First-principles data

r2SCAN+rVV10 gives the (10-10) surface of CdS in P63mc (ending in CdS over Cd2S2, from the bulk band edges) a valence band maximum below the vacuum level of 6.39 eV. Experiment gives CdS (phase not stated) a surface ionisation energy of 7.26 eV (photothreshold).
DFT (r2SCAN) predicts that the (010) surface plane of monoclinic scandium gallium nitride (ScGa₃N₄) in Cm has a valence band maximum below the vacuum level of 5.08 eV.
MS-PBEl gives the (010) surface plane of monoclinic CdZnSSe in Pm (18.1 Å slab) a valence band maximum below the vacuum level of 5.72 eV.
r2SCAN+rVV10 predicts that a two-dimensional crystal of scandium thiophosphate has a valence band maximum below the vacuum level of 6.79 eV.
hybrid DFT (HSE06) predicts that the (112̄0) surface plane of rhombohedral InAl₃P₂As₂ in R3m (4.0 Å slab) has a valence band maximum below the vacuum level of 6.19 eV.
r2SCAN+U gives the (011̄2) surface plane of rhombohedral cesium potassium vanadium fluoride (Cs₂KVF₆) in R3̄m (F-terminated, with 2 Cs beneath, from the bulk band edges) a valence band maximum below the vacuum level of 3.78 eV.
hybrid DFT (HSE06) gives the (210) surface of Ag2B2Se3S in C2 (ending in Se over AgB2Se, from the bulk band edges) a valence band maximum below the vacuum level of 5.98 eV.
DFT (r2SCAN) gives the (111) surface plane of orthorhombic calcium plumbate in Pbam a valence band maximum below the vacuum level of 5.35 eV.
hybrid DFT (HSE06) gives the (001) surface of SrSiO3 in P-1 (ending in 2 O over O, from the bulk band edges) a valence band maximum below the vacuum level of 6.76 eV.
r2SCAN+rVV10 gives the (001) surface plane of orthorhombic barium dysprosium copper telluride (BaDyCuTe₃) in Cmcm (terminated by half a plane of BaCuTe, with Te beneath, from the bulk band edges) (remark: 4f levels left out) a valence band maximum below the vacuum level of 4.37 eV.
hybrid DFT (HSE06) gives the (11̄0) surface plane of triclinic CoC₈O₄F₄·4H₂O in P1̄ (H-terminated, with OH, half a plane of O, H and F beneath, from the bulk band edges) a valence band maximum below the vacuum level of 6.92 eV.
hybrid DFT (HSE06) predicts that the (11-20) surface of Cu6Zn3As4S12 in R3 (ending in As over S and ZnS, from the bulk band edges) has a valence band maximum below the vacuum level of 5.56 eV.
hybrid DFT (HSE06) gives the (101̄0) surface plane of hexagonal lanthanum cobalt aluminum sulfide (La₃CoAlS₇) in P6₃ (S-terminated, with 2 Co beneath, from the bulk band edges) a valence band maximum below the vacuum level of 6.94 eV.
DFT (LDA) gives a two-dimensional crystal of monoclinic Zr₂S₃Se in C2/m (layer count 1) a valence band maximum below the vacuum level of 6.23 eV. In the lab, ZrS1.5Se0.5 (alloy, P-3m1) shows a surface ionisation energy of 6.74 eV ((001) face, photoemission threshold).
DFT (r2SCAN) predicts that the (123) surface plane of orthorhombic barium magnesium fluoride (Ba₆Mg₇F₂₆) in Immm (terminated by half a plane of F, with F, 2 F, F, half a plane of F and MgF₅ beneath, from the bulk band edges) has a valence band maximum below the vacuum level of 8.60 eV.
DFT (r2SCAN) predicts that the (001) surface plane of PbFCl-type gadolinium oxychloride has a valence band maximum below the vacuum level of 7.70 eV.
DFT (PBEsol) gives the (010) surface of AgZnGaS3 in Cm (9.5 Å film) a valence band maximum below the vacuum level of 5.87 eV.
r2SCAN+U predicts that the (110) surface plane of trirutile V₂WO₆ (terminated by 3 O, with V₄W₂O₆ beneath, from the bulk band edges) has a valence band maximum below the vacuum level of 6.09 eV.
HSE06+D3 gives a sheet of TiSnS3Se in Pm (1 layer) (remark: doubtful) a valence band maximum below the vacuum level of 6.47 eV.
DFT (r2SCAN) gives the (11-20) surface of GaAlP2 in R3m (ending in GaAlP2 over GaAlP2, from the bulk band edges) a valence band maximum below the vacuum level of 5.73 eV.
DFT (r2SCAN) gives the (312) surface of Ta4Rh5Sb5 in I-4 (ending in Sb (out of RhSb) over Ta2Rh3Sb (out of Ta4Rh4Sb4) and RhSb, from the bulk band edges) a valence band maximum below the vacuum level of 4.75 eV.
DFT (r2SCAN) gives the (001) surface plane of orthorhombic barium metasilicate (O-terminated, with Ba beneath, from the bulk band edges) a valence band maximum below the vacuum level of 5.52 eV.
DFT (r2SCAN) predicts that a sheet of Mg2SeI2 has a valence band maximum below the vacuum level of 6.49 eV.
DFT (r2SCAN) predicts that the (101̄) surface plane of triclinic barium aluminum nitride (Ba₃Al₃N₅) in P1̄ has a valence band maximum below the vacuum level of 2.02 eV.
HSE06+D3 gives a two-dimensional crystal of monoclinic Zr₂TiS₃Se₃ in Cm (layer count 1) a valence band maximum below the vacuum level of 6.19 eV.
rVV10 gives a two-dimensional crystal of tetragonal ThNAt in P4/nmm (layer count 2) a valence band maximum below the vacuum level of 5.68 eV.
DFT (r2SCAN) predicts that the (100) surface of CsCaBr3 in Cmcm (6.4 Å film) has a valence band maximum below the vacuum level of 5.09 eV.
hybrid DFT (HSE06) gives the (110) surface plane of cubic Ag₃Sn₂Ge₃P₆ in I4̄3m (terminated by half a plane of Ag, with Ag₂Sn₂P₂ beneath, from the bulk band edges) a valence band maximum below the vacuum level of 4.20 eV.
r2SCAN+rVV10 gives the (001) surface of Ba4Hf3S10 in I4/mmm (ending in S over Ba, from the bulk band edges) a valence band maximum below the vacuum level of 4.41 eV.
hybrid DFT (HSE06) predicts that the (001) surface plane of orthorhombic cesium copper tribromide in C222₁ (terminated by half a plane of CsBr, with Br beneath, from the bulk band edges) has a valence band maximum below the vacuum level of 6.99 eV.
DFT (r2SCAN) gives the (112̄0) surface plane of rhombohedral yttrium iridium oxide (Y₆IrO₁₂) in R3̄ (Y-terminated, with O beneath, from the bulk band edges) a valence band maximum below the vacuum level of 4.12 eV.
DFT (r2SCAN) predicts that the (012) surface plane of monoclinic Ca₂ZnAsN in P2₁/m has a valence band maximum below the vacuum level of 3.86 eV.